Computed values

## hexagonal LaHoAl4 (P6/mmm), H_i
r2SCAN results
remark: 4f moments left out
binding energy Eb of one inserted H atom: 0.44 eV
ΔV_rel(H_i): -0.7 Å^3
change in total magnetization of the cell upon insertion of one H atom: 0.00 μ_B

## Mo2AsN (P-6m2)
PET-OMAD-S (machine-learned potential) results
lowest zone-center optical phonon frequency (negative if imaginary): 162.8 cm-1

## tetragonal CsNa2CuO2 (I4/mmm)
r2SCAN results
high-frequency dielectric constant ε∞ (r2SCAN): 3.68

## tetragonal Ca4Cd3Bi (P4/mmm)
PBE results
D_calc: 5.01 g cm⁻³
ΔE vs. competing phases: 66 meV/atom
atomisation energy per atom: 2.01 eV/atom
density of states at the Fermi energy: 0.69 per eV per atom

## zinc telluride (ZnTe), (001) biaxial strain, ε = +1.5%
PBE results
cell volume per atom: 29.9 Å3/atom
lab value: unstrained ZnTe (F-43m): volume 28.22 Å³/atom (diffraction)

## hexagonal LaNiGe (P-6m2)
r2SCAN results
ΔHf: -0.74 eV/atom

## orthorhombic Hf2Ga3 (Fdd2)
PBE results
compression modulus: 116 GPa

## +2% strained 3C-SiC(111) with a mixed 2:1 H/OH termination on its Si face
PBEsol results
remark: counted from the hydrogen-terminated face
surface stress change: 0.0702 N/m

## LaThN2Br (C2/m)
r2SCAN+rVV10 results
ΔHf: -2.08 eV/atom

## orthorhombic Fe2WO6 (Fdd2)
r2SCAN+U results
ΔHf: -1.77 eV/atom

## triclinic Li4V3O7 (P1)
r2SCAN+U results
ΔHf: -2.46 eV/atom

## orthorhombic Mn2FeCl6 (Pbcn)
r2SCAN+U results
D_calc: 3.21 g cm⁻³
ΔE vs. competing phases: 23 meV/atom

## tetragonal CsNaMn4P4 (P4/mmm)
r2SCAN results
magnetic moment: 0.00 μ_B/atom

## tetragonal TlS (I4/mcm)
HSE06 results
calculated band gap: 0.95 eV
lab value: band gap 0.9 eV

## K3Cu6S7 (P-4m2)
r2SCAN results
D_calc: 3.84 g cm⁻³
ΔE vs. competing phases: 50 meV/atom
atomisation energy per atom: 3.52 eV/atom
density of states at the Fermi energy: 0.62 per eV per atom

## trigonal TaSiN2 (P3m1)
MACE-MPA-0 (machine-learned potential) results
compression modulus: 219 GPa

## rutile magnesium difluoride (100) surface, 9.4 Å thick
SevenNet-0 (machine-learned potential) results
surface energy: 0.67 J m⁻²

## rhombohedral BiSbSeTe2 (R3m)
LAK results
remark: doubtful: it includes the strain energy of another functional's geometry
ΔHf: -0.14 eV/atom

## tetragonal HfTiB2 (P4/mmm)
r2SCAN results
near-Fermi-level density of states (DOS, window half-width ≈ 0.2 eV): 0.547 states/eV per atom
average electron speed at the Fermi level: 6.528 10⁵ m/s
Hill-averaged shear modulus GH: 88.60 GPa
aggregate Young's modulus Y (VRH): 227.0 GPa
elastic stiffness c11: 283.0 GPa
elastic stiffness c12: 174.9 GPa

## cubic Fe7Co (Im-3m)
r2SCAN results
D_calc: 8.09 g cm⁻³
ΔE vs. competing phases: 8 meV/atom
atomisation energy per atom: 4.73 eV/atom
density of states at the Fermi energy: 0.74 per eV per atom

## O3-type sodium cobalt oxide, 10 GPa
PET-OMAD-S (machine-learned potential) results
average κL at 300 K: 47.43 W/(m·K)
in-plane (⊥ c) lattice thermal conductivity at 300 K: 61.92 W/(m·K)
c-axis lattice thermal conductivity at 300 K: 18.46 W/(m·K)
Tr(κL)/3 at 300 K with zero isotopic mass variance: 47.47 W/(m·K)
lab value: NaCoO2 (R-3m) at ambient pressure: thermal conductivity 37 W/(m K) (in the basal plane, 300 K)

## UCI (C2/m), no spin
r2SCAN+rVV10 results
D_calc: 9.05 g cm⁻³
atomisation energy per atom: 5.61 eV/atom
density of states at the Fermi energy: 0.964 per eV per atom

## ZrTaGe2 (R-3m)
PBEsol results
remark: without LO-TO splitting
highest optical phonon frequency at Γ: 254 cm-1

## rhombohedral Cs2Ge2I3Br3 (R3m)
HSE06 results
calculated minimum vertical gap between the valence and conduction bands: 1.35 eV

## SrCo2P2 (I4/mmm)
PBEsol results
near-Fermi-level density of states (DOS, window half-width ≈ 0.4 eV): 0.703 states/eV per atom
spin polarization around the Fermi energy: 15.95 %
maximum site-projected spin moment: 0.335 μ_B

## HfMoSb4 (Cm)
r2SCAN with spin-orbit coupling results
r2SCAN average energy separation of spin-split bands at the Fermi level: 67 meV

## tetragonal Be2SeS (P-4m2)
PBEsol results
Hill-averaged shear modulus GH: 59.38 GPa
aggregate Young's modulus Y (VRH): 145.2 GPa
maximum phonon frequency at Γ (simulation cell): 643.0 cm-1
energy relative to the composition-weighted average of BeSe and BeS in their F-43m forms: 14.93 meV/atom
Poisson's ratio from the Hill-averaged bulk and shear moduli: 0.223
polycrystalline longitudinal sound velocity: 6.944 km/s

## monoclinic InAlN2 (Cm), -3% uniaxial strain parallel to [100]
HSE06+D3(BJ) results
calculated minimum vertical band gap: 2.431 eV
lab value: Al0.5In0.5N (alloy, wurtzite, P63mc): optical gap 2.56 eV (film, sputtered on sapphire, degenerate n-type 10^20-10^21 cm-3, Burstein-Moss shifted)

## NaCoSi2O6 (C2/c)
the RPA on the volume (on PBEsol's orbitals) results
RPA atomic volume: 10.10 Å3/atom

## rhombohedral AuCrTeSe (R3m)
HSE06 results
calculated band gap: 0.68 eV

## L12 TiPd3, same cell size and shape as TiZn3
PBEsol results
lowest zone-center optical phonon frequency (negative if imaginary): 147.0 cm-1
electronic mean free path at T = 300 K: 45.09 nm

## Cu3Au-type Pt3Sn, 9 GPa
PET-OMAD-S (machine-learned potential) results
Hill-averaged shear modulus GH: 76.74 GPa
aggregate Young's modulus Y (VRH): 209.0 GPa
elastic stiffness c11: 330.2 GPa
elastic stiffness c12: 213.1 GPa
elastic stiffness c44: 91.95 GPa
Poisson's ratio from the Hill-averaged bulk and shear moduli: 0.362